Calculated properties

Crystal, Symmetry, Case, experimental value, Functional, Remark, Result
BaNi2SiO6, No. 188, -, -, r2SCAN+U, -, net magnetic moment 0.00 μB per atom
Ca2AuSi3, No. 191, -, -, r2SCAN meta-GGA, -, net magnetic moment 0.00 μB per atom
LiSbTeO6, No. 163, -, -, r2SCAN meta-GGA, -, volume 12.2 Å³ per atom
Fe4ZrSi3, No. 123, -, -, SevenNet-0 (machine-learned potential), -, volume 11.9 Å³ per atom
titanium dioxide (112) (I41/amd) on a rhombohedral lanthanum aluminate (01-12) substrate, -, -, -, r2SCAN+rVV10, -, shortest distance across 1.82 Å
Ba3SrNb2O9, No. 176, "(10-10) surface, outermost layer 2 Ba (out of Ba2Nb2), subsurface 2 O, O, O, 2 Nb (out of Ba2Nb2) and 2 O, from the bulk band edges", -, r2SCAN meta-GGA, -, surface ionization energy 4.09 eV
Sc3Sb2Se, No. 71, -, -, optB88-vdW, -, formation energy -1.26 eV per atom
LiNbO3-type ZnGeO3, No. 161, "(11-20) biaxial strain, ε∥ = -2.4%, ε⊥ = 0", -, DFT (PBEsol), -, "median energy of the optical transitions 9.610 eV; energy relative to the unstrained cell 18.55 meV/atom; mean in-plane stress, positive in tension -13.29 GPa"
YIn3N4, No. 31, -, -, r2SCAN meta-GGA, -, net magnetic moment 0.00 μB per atom
Na2SnGeP2, No. 156, -, -, r2SCAN+rVV10 shifted to the HSE06 gap, -, refractive index at long wavelengths 3.05; electronic permittivity 9.32; refractive index at 589 nm 3.66; birefringence at long wavelengths 0.373; birefringence at 589 nm 0.467; onset of direct absorption at 1 per μm 1.91 eV
La2CuSe4, No. 11, -, -, r2SCAN+rVV10, -, field gradient Vzz (Cu) 3.69 ×10²¹ V/m²; field gradient's asymmetry (Cu) 0.75; quadrupole coupling size (Cu) 19.6 MHz; highest NQR line (Cu) 10.7 MHz
ordered Mg0.5Zn0.5S, No. 115, -, -, HSE06 hybrid DFT, -, volume 21.3 Å³ per atom
HgInPSe, No. 160, -, -, r2SCAN+rVV10, -, formation energy -0.31 eV per atom
Ge2SeS, Pmc21, at 600 K, -, r2SCAN+rVV10, -, median free path (heat carriers) 13 nm; median speed (heat carriers) 1.9 km/s; median lifetime (heat carriers) 6.3 ps
PbS, No. 139, -, PbS (Fm-3m): formation enthalpy = -0.5203 eV/atom (298 K), MACE-MPA-0 (machine-learned potential), doubtful: it includes the strain energy of another functional's geometry, formation energy -0.54 eV per atom
Sr2CdWO6, P21/c, -, -, r2SCAN meta-GGA, -, rms displacement along one axis at 0 K (Sr) 0.042 Å; rms displacement along one axis at 0 K (Cd) 0.036 Å; rms displacement along one axis at 0 K (W) 0.027 Å; rms displacement along one axis at 0 K (O) 0.060 Å
W3Mo13, Amm2, "neutral Mo vacancy (site 3 of 7), 32-atom cell", -, HSE06 hybrid DFT, doubtful, density of states within about 0.4 eV of the Fermi level 0.439 states/eV per atom
Hf3Se, No. 63, (130) surface, -, r2SCAN meta-GGA, -, work function 3.85 eV
KZnP, No. 194, -, -, r2SCAN meta-GGA, -, elastic constant (C11) 126 GPa; elastic constant (C12) 32.9 GPa; elastic constant (C13) 11.1 GPa; elastic constant (C33) 53.5 GPa; elastic constant (C44) 18.9 GPa
ZrO2 glass, -, "As atom occupying a Zr site (AsZr), average over sites", -, HSE06 hybrid DFT, this method missed its lab check; a learned potential made the glass, vertical level above valence band (charge 0 to +1) 1.15 eV; vertical level below conduction band (charge 0 to +1) 4.05 eV; vertical level above valence band (charge 0 to -1) 3.67 eV; vertical level below conduction band (charge 0 to -1) 1.54 eV; vertical level above valence band (charge -1 to 0) 0.74 eV; vertical level below conduction band (charge -1 to 0) 4.46 eV
Cu2ZnSnSe3S, No. 1, Mn atom occupying a Sn lattice site (MnSn), -, HSE06 hybrid DFT, -, transition level above valence band (-1/-2) 0.60 eV; transition level below conduction band (-1/-2) 0.31 eV
Cs2CoO3, Cmce, "(021) surface, ending in Cs over O (out of CoO), Cs, O, Co (out of CoO), O and 2 O", -, r2SCAN+U, -, calculated gap at face 1.66 eV
gamma-Si3N4, No. 227, -, "Si3N4 (P63/m): volume = 10.40 Å³/atom (295 K, diffraction)", DFT (PBEsol), -, volume 8.3 Å³ per atom
Ti3V2Al3, No. 71, -, -, r2SCAN meta-GGA, -, elastic constant (C44) 10.7 GPa; elastic constant (C55) 104 GPa; elastic constant (C66) 124 GPa
CeCdTl, P63/mmc, -, -, r2SCAN meta-GGA, -, bulk modulus 53 GPa
U2RhTl8, No. 123, -, -, DFT (PBEsol), -, formation energy 0.34 eV per atom
SrCo2(AsO4)2, No. 2, -, -, r2SCAN+U, -, vibrational free energy (50 K) 69 meV/atom; vibrational free energy (100 K) 67 meV/atom; vibrational free energy (200 K) 56 meV/atom; vibrational free energy (298 K) 38 meV/atom; vibrational free energy (600 K) -52 meV/atom; vibrational free energy (1000 K) -227 meV/atom
ordered GaP0.5Sb0.5, No. 122, -, -, r2SCAN meta-GGA, -, lowest optical phonon at the zone centre (negative if imaginary) 74.98 cm⁻¹; mean lattice thermal conductivity at 300 K 27.09 W/(m K); lattice thermal conductivity across the c axis at 300 K 27.86 W/(m K); lattice thermal conductivity along the c axis at 300 K 25.57 W/(m K); mean lattice thermal conductivity at 300 K with a single isotope of each element 28.21 W/(m K)
Ca(HF2)2, No. 70, -, -, HSE06 hybrid DFT, -, calculated least direct gap 10.15 eV; calculated band gap with spin-orbit coupling 10.15 eV
Cs2CuIrCl6, No. 225, -, -, SevenNet-l3i5 (machine-learned potential), -, formation energy -1.06 eV per atom
Ba2CuF6, Cmce, -, -, r2SCAN meta-GGA, -, thermal pressure at 300 K (a) 3.6 MPa/K; thermal pressure at 300 K (b) 5.1 MPa/K; thermal pressure at 300 K (c) 4.7 MPa/K
C2H7N3O3, Pna21, -, -, r2SCAN+rVV10, -, mean electron effective mass 7.60 electron masses